First-principles data

| crystal | space group | system | experimental value | theory | remark | E_f [eV/atom] |
|---|---|---|---|---|---|---|
| Th14Hf7TiO44 | P1, no. 1 | - | - | DFT-r2SCAN | - | -4.00 |
| Ba6N3IBr2 | P-3m1, no. 164 | - | - | r2SCAN+rVV10 | - | -1.43 |
| RbNdSnBr6 | P312, no. 149 | - | - | r2SCAN+rVV10 | - | -1.65 |
| KCd2Zn2As2P | R-3m, no. 166 | - | - | DFT-r2SCAN | - | -0.36 |
| Ni2Pd4AgAu3 | Pmma, no. 51 | - | - | r2SCAN+rVV10 | - | -0.06 |
| Ti4CuZn | P4/mmm, no. 123 | - | - | DFT-r2SCAN | - | -0.16 |
| SbOF3 | P42/mnm | - | - | r2SCAN+rVV10 | - | -2.13 |
| HfNi4Al | F-43m, no. 216 | - | - | DFT-r2SCAN | - | -0.48 |
| AgCrZrS4 | Imma, no. 74 | - | - | DFT-r2SCAN | - | -1.19 |
| Li2MgIrO4 | P2/m, no. 10 | - | - | DFT-r2SCAN | - | -1.87 |
| half-Heusler TiPdSn | - | - | - | DFT-r2SCAN | - | -0.64 |
| ScB4As5 | I-4 | - | - | DFT-r2SCAN | - | -0.02 |
| Mg3ZnS4 | R-3m, no. 166 | - | - | WC | - | -1.31 |
| MgCoIn5 | P4/mmm, no. 123 | - | - | DFT-r2SCAN | - | 0.01 |
| scheelite-type BaMoO4 | I41/a | - | formation enthalpy = -1547 kJ/mol (powder, 298.15 K, solution calorimetry) | r2SCAN+U | - | -2.67 |
| TaV5Pd4 | Cmmm | - | - | PET-MAD-S 1.6 (machine-learned potential) | - | -0.18 |
| In3Ga3AsSb5 | Pmm2, no. 25 | - | - | DFT-r2SCAN | - | 0.03 |
| W2IrPtNi2 | P4mm, no. 99 | - | - | vdW-DF-cx | doubtful: it includes the strain energy of another functional's geometry | -0.05 |
| TlInSeI6 | I-4, no. 82 | - | - | TM | - | -0.43 |
| Sr2CuHfSe5 | Cmc21, no. 36 | - | - | r2SCAN+rVV10 | - | -1.58 |
| ScHfTi2Sb2 | I4mm, no. 107 | - | - | DFT-r2SCAN | - | -0.70 |
| Ti3WRu3Co | P4mm, no. 99 | - | - | DFT-PBEsol | - | -0.45 |
| KHI2 | I4/mcm, no. 140 | - | - | r2SCAN+D4 | - | -1.02 |
| SrHgCl4 | I41/a | - | - | DFT-r2SCAN | - | -1.80 |
| LaAuAl6 | P4/mmm, no. 123 | - | - | DFT-HSE06 | doubtful: it includes the strain energy of another functional's geometry | -0.44 |
| MnGa0.5Al0.5 | P4/mmm, no. 123 | random-alloy phase | - | DFT-r2SCAN | - | -0.28 |
| Y8Ag2Ga | C2/m | - | - | DFT-r2SCAN | - | -0.23 |
| Mg3Nb2O8 | C2/m | - | - | DFT-r2SCAN | - | -2.95 |
| Mg3Sb2 | C2/m, no. 12 | - | Mg3Sb2 (P-3m1): formation enthalpy = -68.1 kcal/mol | r2SCAN+rVV10 | - | -0.46 |
| Ti8SiC3 | R-3m, no. 166 | - | - | PET-OMat-S (machine-learned potential) | - | -0.44 |
| BaHSCl | P63mc, no. 186 | - | - | PET-OMAD-S (machine-learned potential) | - | -1.55 |
| FeB-type LaSi | Pnma | no spin | LaSi (Pnma): formation enthalpy = -130 kJ/mol (298 K) | DFT-r2SCAN | - | -0.80 |